Computed values

crystal, symmetry, system, method, remark, result, observed
Zr3Pd2In (110) surface, "P4/mmm, No. 123", slab thickness = 8.9 Å, r²SCAN, -, work function 3.84 eV, -
C8H2Cl2O4Zn, "P2_1/c, No. 14", -, HSE06, -, calculated least direct gap 4.00 eV; calculated band gap with spin-orbit coupling 4.00 eV, -
Sr3Ag4Sn4, "Immm, No. 71", 119Sn Mössbauer spectrum, r²SCAN, -, mean isomer shift against CaSnO3 or SnO2 2.09 mm/s, -
C14 Be2W, "P6_3/mmc, No. 194", "Zr at the W position (ZrW), 1 of 12 replaced", revTPSS, -, density of states within about 0.4 eV of the Fermi level 0.298 states/eV per atom, -
Sr3Ga3Ge2SbO14, P321, at 600 K, r²SCAN, -, median free path (heat carriers) 3.1 nm; median speed (heat carriers) 2.5 km/s; median lifetime (heat carriers) 1.3 ps, -
Hf2ReRh, Fm-3m, -, r²SCAN, -, absorption of a small sphere in water (400 to 700 nm) 13 μm²/μm³; absorption of a small sphere in water (700 to 1350 nm) 4.0 μm²/μm³, -
Sr(NO3)2, "P2_1/c, No. 14", -, r2SCAN+rVV10, -, volume 13.2 Å³ per atom, "Sr(NO3)2 (Pa-3): volume = 13.29 Å³/atom (173 K, diffraction)"
ZnSiN2, "R-3m, No. 166", under 8 GPa, HSE06@PBE, -, calculated band gap 3.86 eV, -
"junction between InP and In0.875Al0.125As0.0625P0.9375, (001) orientation, at the in-plane lattice constant of InP", -, -, HSE06 + spin-orbit coupling, -, electron barrier from the first layer into the second 0.136 eV; hole barrier from the first layer into the second -0.006 eV; calculated first layer's gap 1.384 eV; calculated second layer's gap 1.514 eV, -
ScIrGe, P-62m, -, r²SCAN, -, states at the Fermi level per eV per atom of its element (Sc 3d) 0.33; states at the Fermi level per eV per atom of its element (Ir 5d) 0.29; states at the Fermi level per eV per atom of its element (Ge 4s) 0.011; states at the Fermi level per eV per atom of its element (Ge 4p) 0.16, -
Mg3SeO2, Cmc21, -, r2SCAN-L, doubtful: the cell and its end members may not have kept one structure, energy of mixing from MgSe and MgO in the P63mc structure 45.93 meV/atom, -
fcc Cu(111) on a trigonal CaSb2O6(11-20) substrate, -, -, r2SCAN+rVV10, this method failed a lab check: work of separation, work of separation 1.91 J/m², -
CoPt8, "I4/mmm, No. 139", "(001) biaxial strain, ε = -0.75%", TM, -, density of states within about 0.2 eV of the Fermi level 1.126 states/eV per atom; spin polarisation near the Fermi level -15.25 %; largest spin moment on one atom 2.166 μB, -
ScZr2SnC, "P4/mmm, No. 123", -, r²SCAN, -, plasma frequency 3.59 eV; rms Fermi velocity 3.94 ×10⁵ m/s; resistivity times mean free path 15.8 ×10⁻¹⁶ Ω m²; lowest plasma frequency 3.48 eV; highest plasma frequency 3.80 eV; resistivity times mean free path along best axis 13.8 ×10⁻¹⁶ Ω m², -
1T-SnSeS, -, Tb dopant on a Sn site, HSE06, further charges may be stable; 4f levels left out, transition level above valence band (+1/0) 0.12 eV; transition level below conduction band (+1/0) 1.50 eV; transition level above valence band (0/-1) 0.49 eV; transition level below conduction band (0/-1) 1.13 eV, -
4H-CdBr2(0001) [4H polytype] on a c-BN(110) substrate, -, -, r2SCAN+rVV10, -, work of separation 0.31 J/m²; shortest distance across 3.24 Å; interface dipole -0.17 eV, -
chalcopyrite MgSiP2, -, -, rev-vdW-DF2, -, formation energy -0.45 eV per atom, -
rhombohedral KNbO3, R3m, +1.5% shear strain between [11-20] and [1-100], r2SCAN+D3(BJ)-ATM, -, calculated smallest direct gap 3.560 eV, -
tetragonal HfH2, -, -, r²SCAN, -, states at Fermi level with spin-orbit coupling 0.14 per eV per atom; cohesive energy with spin-orbit coupling 4.10 eV/atom, -
Nb2SiC, P63/mmc, -, PET-OMAD-S (machine-learned potential), -, bulk modulus 198 GPa, -
CrNb15O13, P4/mmm, "double counting: following, bands: r2scan, kelvin: 600", "r2SCAN+DMFT at 600 K, paramagnetic", -, paramagnet's gap by DMFT 0.0 eV; instantaneous local moment by DMFT 2.52 μB, -
Mn6NiGaN2, Fm-3m, -, r²SCAN, "metallic, and in good metals electrons carry most of the heat", bulk over shear modulus 1.57; longitudinal sound speed 6.39 km/s; transverse sound speed 3.75 km/s; mean sound speed 4.16 km/s; Debye temperature 539 K; minimum lattice thermal conductivity 1.5 W/(m K), -
Ca3SnSe4, P4/mmm, -, r2SCAN and r2SCAN+rVV10, -, static dielectric constant 102.0, -
Ca4LaPd2, P21/m, -, r²SCAN, -, volume 30.0 Å³ per atom, -
BaHfSe3, "C2/c, No. 15", -, r2SCAN+rVV10, -, energy above hull 44 meV/atom; cohesive energy 5.30 eV/atom; density 6.50 g/cm³; formation energy with spin-orbit coupling -1.898 eV/atom, -
HgZn4SSe4, R3m, "As substituting for Se (site 1 of 4), 1 in 12", r²SCAN, -, lattice constant a 4.009 Å; lattice constant c 50.10 Å; mean distance from the doped site to its 4 nearest neighbours 2.390 Å; change in volume per atom -0.215 %, -
GeAs2, "Pbam, No. 55", "neutral Ge vacancy (VGe), 4g site at (0.08, 0.14, 0), under Ge-rich conditions", r2SCAN+rVV10, ends as As on Ge's site beside a vacancy of As, change of net moment 0.0 μB, -
Ba2In, "Pnma, No. 62", "V_Ba migration, path: the easiest that leads in all three directions", r2SCAN on a learned potential's paths, -, migration barrier in all three directions 0.36 eV, -
1L-Bi2Te2S/1L-TiNBr, -, -, r2SCAN+rVV10 with HSE06 band edges, "unreliable, as it has next to no gap", electron barrier from the lower sheet into the upper 0.361 eV, -
BaNbRuAs2, "I-4m2, No. 119", -, r²SCAN, -, colour CIELAB (L*) 69; colour CIELAB (a*) 2; colour CIELAB (b*) -3; colour CIELAB (C*) 4, -
In5AgCu, "I4mm, No. 107", -, MACE-MPA-0 (machine-learned potential), without LO-TO splitting, highest zone-center phonon 116 cm⁻¹, -
Sr5CrN5, "C2/m, No. 12", -, r2SCAN + spin-orbit coupling, -, r2SCAN gap with the coupling 0.35 eV, -